First-principles data

DFT-r2SCAN predicts that orthorhombic CoNi2Se4 [Imma] has a reflectance (450 nm) of 50 %, a reflectance (550 nm) of 53 %, a reflectance (633 nm) of 53 % and a reflectance (650 nm) of 53 %.

DFT-r2SCAN predicts that PdPtAuZn [F-43m] has a unscreened plasma energy of free electrons of 5.89 eV, a plasmonic quality −ε1/ε2 at 633 nm of 0.30, a sunlight absorbed by an opaque piece of 36 %, a daylight through a 10 nm film of 26 % and a mean interband ε2 from 800 to 2500 nm of 29.

DFT-r2SCAN gives rhombohedral AcPm3K4O8 [R-3m] a volume of 18 Å³/atom.

r2SCAN with spin–orbit coupling predicts that orthorhombic ZrInAgS4 [Imma] (remark: The undoped crystal's own electrons and holes change the coefficient by 10 μV/K or more up to 10¹⁸ per cm³ at 900 K, and the second set's often at heavier doping and lower temperature too. Those values hang on the gap, and on giving electrons and holes the same relaxation time. r2SCAN usually makes a gap too narrow. HSE06 gives these bands a gap of 1.45 eV) has a undoped conductivity over relaxation time (a, 600 K) of 0.00084 ×10¹⁸ per Ω m s, a undoped conductivity over relaxation time (a, 900 K) of 0.031 ×10¹⁸ per Ω m s, a undoped conductivity over relaxation time (b, 600 K) of 0.0010 ×10¹⁸ per Ω m s, a undoped conductivity over relaxation time (b, 900 K) of 0.036 ×10¹⁸ per Ω m s, a undoped conductivity over relaxation time (c, 600 K) of 0.00077 ×10¹⁸ per Ω m s and a undoped conductivity over relaxation time (c, 900 K) of 0.028 ×10¹⁸ per Ω m s.

DFT-r2SCAN gives rhombohedral Zn4MgSc2Y [R-3m] a permittivity at 633 nm (ε1) of 0.89 and a permittivity at 633 nm (ε2) of 18.

HISS predicts that trigonal Ti2WS2Se2Te2 [P3m1] has a calculated band gap of 0.0 eV.

DFT (LDA) gives tetragonal CuCaOTe [P4/nmm] (remark: doubtful) a density of states within about 0.2 eV of the Fermi level of 0.749 states/eV per atom.

vdW-DF3-opt1 predicts that trigonal PbCdSeTe [P3m1] (at 3 GPa) has a volume of 30 Å³/atom.

r2SCAN+rVV10 gives orthorhombic LuTeCl [Pmmn] a hole mass (along a) of 0.20 m_e, a hole mass (along b) of 0.51 m_e and a hole mass (along c) of 13 m_e.

r2SCAN with HSE06 band edges gives the point defect V_Ca in rhombohedral Ca3(BO3)2 (calcium orthoborate) [R-3c] (remark: further charges may be stable) a unpaired electrons (charge +2) of 0.00, a unpaired electrons (charge -1) of 1 and a unpaired electrons (charge -2) of 0.00.

r2SCAN shifted to the HSE06 gap predicts that Sr6GaN5 [P63/mcm] has a refractive index at long wavelengths of 2.28, an electronic permittivity of 5.18, a refractive index at 589 nm of 2.56, a birefringence at long wavelengths of 0.119, a birefringence at 589 nm of 0.135 and an onset of direct absorption at 1 per μm of 1.78 eV.

DFT-HSE06 gives the tetragonal CdSnP2 (110)/tetragonal CuGaTe2 (110) interface (remark: not checked against measurements) a valence offset (film less substrate) of -0.62 eV and a conduction offset (film less substrate) of -0.62 eV.

r2SCANh gives CaRuO4 [I41/a] a calculated band gap of 1.7 eV.

DFT-r2SCAN predicts that NaPtUS3 [Cmcm] has a mean electron effective mass of 5.30 m_e.

PET-OMAD-S (machine-learned potential) predicts that CV2 [P-3m1] (+1% biaxial strain in the (11-20) plane) has a volume of 11 Å³/atom. When unstrained CV2 (Pbcn) is measured, the volume is 10.99 Å³/atom (diffraction).

DD-RSH-CAM predicts that monoclinic SiO2 (silica) [Cc] (+1.5% shear strain between [010] and [001]) has a calculated band gap of 10.9 eV. In the lab, unstrained SiO2 (quartz, P3121) shows a band gap of 9.0 eV (approximate).